LiScIn2F6 [Fm-3m]; HSE06+D3; computed direct gap Eg^dir: 3.95 eV; density: 4.60 g/cm3; E_hull (compound itself excluded from the hull): 111 meV atom⁻¹
Cs3V2O5F4 [P-1]; HSE06; computed direct gap Eg^dir: 4.02 eV
HfNbHS4 [P3m1]; HSE06; computed direct gap Eg^dir: 2.15 eV
BeTiN2 [Pnma]; r²SCANh; computed direct gap Eg^dir: 2.29 eV; density: 3.98 g/cm3
Tm2MgSe4 spinel; HSEsol (remark: 4f levels left out); computed direct gap Eg^dir: 2.15 eV
α-LaB3O6; r²SCAN+rVV10; computed direct gap Eg^dir: 5.55 eV
ordered Sn0.5Ge0.5ClF [Pc]; HSE06; computed direct gap Eg^dir: 4.62 eV
Li6AsF3 [P4/nmm]; HSE06; computed direct gap Eg^dir: 1.40 eV
Cs2NaAs7 [P21]; HSE06; computed direct gap Eg^dir: 2.15 eV
Sb2S3 [P21/m]; HSE06; computed direct gap Eg^dir: 1.87 eV; computed Eg^SOC: 1.73 eV [experiment: Sb2S3 (Pnma): smallest direct gap 1.72 eV (single crystal, direct, optical absorption), band gap 1.7 eV (0 K)]
NaLaOS [P4/nmm]; r²SCAN+rVV10; computed direct gap Eg^dir: 3.66 eV
SrZnSbH [Pmn21]; HSE06; computed direct gap Eg^dir: 2.12 eV; density: 5.30 g/cm3; E_hull (compound itself excluded from the hull): 22 meV atom⁻¹
TlBaO2I [Cmcm]; HSE06; computed direct gap Eg^dir: 2.43 eV; density: 6.16 g/cm3
InOF [Pmn21]; HSE06; computed direct gap Eg^dir: 3.05 eV
LiMg4GaO6 [Fmmm]; HSE06; computed direct gap Eg^dir: 6.16 eV; density: 4.11 g/cm3; E_hull (compound itself excluded from the hull): 20 meV atom⁻¹
CaCrF4 [I4/mcm]; r2SCAN; computed direct gap Eg^dir: 2.51 eV
Cs2NpO4 [I4/mmm]; HSE06; computed direct gap Eg^dir: 3.33 eV
BiSI [Pmmn]; HSE06; computed direct gap Eg^dir: 2.07 eV [experiment: BiSI (Pnma): smallest direct gap 1.63 eV (room-temperature photoluminescence peak)]
KVO3 [Pbcm]; HSE06; computed direct gap Eg^dir: 4.65 eV [experiment: band gap 3.1 eV (powder, 295 K, diffuse reflectance)]
SrCdBiH [P-3m1]; HSE06; computed direct gap Eg^dir: 0.52 eV
LiSbTe2 [R-3m]; r²SCAN+rVV10; computed direct gap Eg^dir: 0.99 eV
Cs3TeI [Pm-3m]; HSE06; computed direct gap Eg^dir: 1.99 eV
chalcopyrite In0.5Al0.5As [I-42d]; HSE06; computed direct gap Eg^dir: 1.58 eV; density: 4.76 g/cm3; E_hull (compound itself excluded from the hull): 2 meV atom⁻¹
Sr2Co2O5 [Pmc21]; HSE06; computed direct gap Eg^dir: 2.69 eV; density: 5.18 g/cm3
Na2CdGeO4 [Pmn21]; r2SCAN; computed direct gap Eg^dir: 2.57 eV
KTi3TaO9 [Pmn21]; HSE06; computed direct gap Eg^dir: 4.68 eV; computed Eg^SOC: 4.49 eV
cubic CsGeCl3; HSE06; computed direct gap Eg^dir: 1.26 eV
Li2SiF6 [P-3m1]; HSE06; computed direct gap Eg^dir: 9.12 eV
K3TlF6 [Pn-3]; HSE06; computed direct gap Eg^dir: 5.95 eV
LiNi2O4 [Imma]; r²SCAN+U; computed direct gap Eg^dir: 0.85 eV
CsNa2Au3Bi2 [R-3m]; HSE06; computed direct gap Eg^dir: 0.31 eV
Sr2RuH4 [Cmcm]; r²SCANh; computed direct gap Eg^dir: 0.54 eV; density: 4.27 g/cm3; E_hull (compound itself excluded from the hull): 109 meV atom⁻¹